Calculated properties

rhombohedral FeCN2 in R-3m by DFT (PBE) → atomic volume 10.2 Å3/atom [experimental value: FeCN2 (P63/mmc): volume = 10.87 Å³/atom (293 K, diffraction)]
cubic Mg2Si, uniaxially strained by -1.5% along [001] by DFT (PBEsol) → bulk modulus B 59 GPa [experimental value: unstrained Mg2Si (Fm-3m): bulk modulus = 55 GPa (Voigt average from measured stiffnesses)]
orthorhombic HfGeSi2O8 in Pmmm, uniaxially strained by +3.6% along [100] by DFT (PBE) → computed direct band gap 1.540 eV
NaVCl3 in Cmcm by DFT (PBE) → mass density 2.38 g/cc, energy relative to the most stable decomposition products 79 meV per atom, cohesive energy per atom 3.55 eV/atom
post-perovskite Mn2O3 by r2SCAN+U → mass density 5.51 g/cc, energy relative to the most stable decomposition products 96 meV per atom [experimental value: Mn2O3 (bixbyite, Tl2O3 type, Ia-3): density = 5.032 g/cm³ (298 K, X-ray density)]
fcc Ti, (111) surface, slab thickness = 9.5 Å by vdW-DF-cx (remark: doubtful: it includes the strain energy of another functional's geometry) → surface energy 2.10 J/m2 [experimental value: Ti (phase not stated): mean surface energy = 1.7 J/m² (high temperature, printed temperature unit doubtful)]
rhombohedral SbNbN2Cl2 in R3m, 2D slab, 1-layer by SevenNet-0+D3(BJ) (machine-learned potential) → energy of cleavage 0.32 J/m2
AlB2-type MgB2 in P6/mmm by r2SCAN meta-GGA → electrical resistivity at 300 K 6.6 μΩ-cm [experimental value: resistivity = 8 μΩ cm (AlB2 type, 273 K)]